First-principles data

r2SCAN+rVV10 with HSE06 band edges run on bilayer with WTe2 on top of HfSSe (remark: unreliable, as it has next to no gap) finished: ΔEc (WTe2 relative to HfSSe) = 1.10 eV
HSE06 run on orthorhombic Ca3N2 [Pbca], temperature: 300 finished: component of the lattice thermal conductivity tensor along c at 300 K (DFT-HSE06, BTE) = 4.20 W m⁻¹ K⁻¹
AK13 run on triclinic SrSbS4 [P-1], +3% biaxial strain in the (001) plane finished: computed min. direct gap = 1.662 eV
r2SCAN+rVV10 shifted to the HSE06 gap run on rhombohedral Ba10N5ICl4 [R-3m] finished: long-wavelength refractive index = 2.20, electronic contribution to the dielectric constant = 4.82, refractive index at 589 nm = 2.38, optical birefringence (λ → ∞) = 0.012, birefringence at 589 nm = 0.002, direct-transition absorption onset at α = 1 × 10⁴ cm⁻¹ = 2.34 eV
r2SCAN run on tetragonal SrScPt2Ga [I-4m2] finished: Drude plasma energy ħΩ_p = 3.99 eV, RMS Fermi velocity = 4.79 ×10⁵ m/s, λ × ρ0 = 15.8 ×10⁻¹⁶ Ω m², smallest principal plasma frequency = 3.80 eV, maximum Drude plasma frequency = 4.08 eV, figure of merit ρλ along the optimal transport axis = 14.3 ×10⁻¹⁶ Ω m²
HSE06 run on TlICl5 [C2/c] finished: computed energy band gap = 0.00 eV
r2SCAN+rVV10 run on monoclinic C4H6DyFO6 [C2/m] (remark: 4f levels left out) finished: energy above the hull (EAH) = 127 meV per atom, density = 3.27 g/cc
r2SCAN+rVV10 run on orthorhombic Ni2CuBi4 [Cmcm] finished: electric field gradient Vzz at Cu = -6.44 ×10²¹ V/m², asymmetry parameter of the electric field gradient at Cu = 0.12, magnitude of the Cu quadrupole coupling constant = 34.2 MHz, highest Cu NQR frequency = 17.2 MHz
r2SCAN+rVV10 run on cubic LaPd3(110)/hexagonal Ba4Ta2O9(10-10) stack, lattice match 2 (remark: this method failed a lab check: work of separation) finished: W_sep = 1.17 J/m^2
r2SCAN+D3(BJ) run on WCl3Br [C2/m], at 0.5 GPa finished: computed min. direct gap = 0.517 eV
r2SCAN+rVV10 run on triclinic Li2PbCeCl8 [P-1] finished: electric field gradient Vzz at Ce = 9.98 ×10²¹ V/m², asymmetry parameter of the electric field gradient at Ce = 0.27
r2SCAN with HSE06 band edges run on K2TeO3 [P-3], O vacancy finished: FWHM at 300 K of the luminescence from electron capture by a centre of charge +1 = 0.57 eV
r2SCAN+U run on trirutile Cr2TeO6, (100) surface, top layer 3 O, then Cr2Te finished: surface energy σ = 1.69 J/m^2
MS-B86bl run on orthorhombic LaTaN2O [Fmmm], +0.5% biaxial strain in the (100) plane finished: computed energy band gap = 0.80 eV [observed: unstrained LaTaN2O (C2/m): band gap = 1.99 eV (powder, diffuse reflectance)]
r2SCAN run on K2Se2O7 [C2/c] finished: phonon cutoff frequency = 992 cm^-1, maximum longitudinal phonon frequency at the Gamma point = 992 cm^-1, ⟨ωph⟩ = 351 cm^-1, TD derived from the average phonon frequency = 674 K, width of the widest forbidden frequency range between phonon bands = 198 cm^-1, E_ZPE = 65.3 meV per atom
r2SCAN run on Ca3Au2Zn2As4 [P-3m1] finished: ⟨q_Bader⟩(Ca) = 1.47 e, ⟨q_Bader⟩(Au) = -0.76 e, ⟨q_Bader⟩(Zn) = 0.55 e, ⟨q_Bader⟩(As) = -1.00 e
r2SCAN run on RhPtZn4 [C2/m] finished: reflectance at 450 nm = 50 %, reflectance at 550 nm = 55 %, reflectance at 633 nm = 58 %, reflectance at 650 nm = 59 %
r2SCAN run on orthorhombic TiTaN3 [Ibca], (111) surface finished: surface energy σ = 1.25 J/m^2
r2SCAN run on NaLiBa2B12Se2 [C2221] finished: E_form = -0.65 eV per atom
r2SCAN + spin-orbit coupling run on rhombohedral GeAs2Te4 [R-3m], electrons in the conduction band (remark: The undoped crystal's own electrons and holes change the coefficient by 10 μV/K or more up to 10¹⁸ per cm³ at 300 K, up to 10¹⁹ at 600 K and up to 10²⁰ at 900 K, and the second set's often at heavier doping and lower temperature too. Those values hang on the gap, and on giving electrons and holes the same relaxation time. r2SCAN usually makes a gap too narrow. HSE06 gives these bands a gap of 0.31 eV) finished: Seebeck coefficient α for a doping density of 1e+20/cm³ at 600 K = -186 uV/K, Seebeck coefficient α for a doping density of 1e+21/cm³ at 600 K = -108 uV/K
r2SCAN run on hexagonal Y10RuIn3 [P6_3/mmc] finished: ⟨q_Bader⟩(Y) = 1.06 e, ⟨q_Bader⟩(In) = -2.05 e
r2SCAN run on monoclinic Ag2Ti4O9 [C2/m] finished: electronic contribution to the dielectric constant = 5.36, lowest Γ-point optical vibrational wavenumber = 37 cm^-1, max. Gamma-point phonon frequency (incl. LO/TO splitting) = 1001 cm^-1, mean wavenumber of the polar vibrational modes = 174 cm^-1
r2SCAN+U run on monoclinic Na3Ga3VO8 [C2/m] finished: energy offset ΔE to the next same-spin valence band = 1.25 eV
r2SCAN run on orthorhombic Al2IrO6 [Pnnm] finished: density = 6.36 g/cc, cohesive energy Ec = 5.53 eV per atom